DFT results

According to HSE06, Hf3FeRh2 (P4/mmm) (remark: doubtful: the cell isn't fully relaxed) has a calculated band gap of 0.0 eV.

At the r2SCAN level, Ga1 In1 Mg1 (Amm2, No. 38) shows a calculated band gap of 0.0 eV.

At the G0W0 from PBE level, natrotantite (Na2Ta4O11) (with r2SCAN cell and atomic positions) shows a calculated band gap of 5.2 eV. As measured, it has a band gap of 4.3 eV (powder).

According to HSE06, monoclinic cerium niobate has a calculated band gap of 2.9 eV. As measured, it has a band gap of 3.25 eV (monoclinic fergusonite, powder, 300 K, diffuse reflectance).

At the HSE06 level, Ca2Ni3PtP4 (P-4m2) shows a calculated band gap of 0.0 eV.

According to LDA, NaLiAgSb (F-43m) has a calculated band gap of 0.0 eV.

According to HSE06, Au(NO2)(NO3)4 (P21/c) has a calculated band gap of 3.8 eV.

According to HSE06, F6 Rb1 Sn1 Tl1 (P-31c, No. 163) has a calculated band gap of 5.2 eV.

At the HSEsol level, zinc-blende aluminum nitride shows a calculated band gap of 4.5 eV. Experimentally, it has a band gap of 5.34 eV (zinc blende, indirect).

According to HSE06, Cl8 Cs3 K3 Mn1 (R-3m, No. 166) has a calculated band gap of 4.8 eV.

At the HSE06 level, C10H7F3N2O2S (P-1, No. 2) shows a calculated band gap of 3.6 eV.

At the r2SCAN level, Cl2 F2 K1 Ni1 (P4/mmm, No. 123) (in the unit cell of KTiF2Cl2) shows a calculated band gap of 0.0 eV.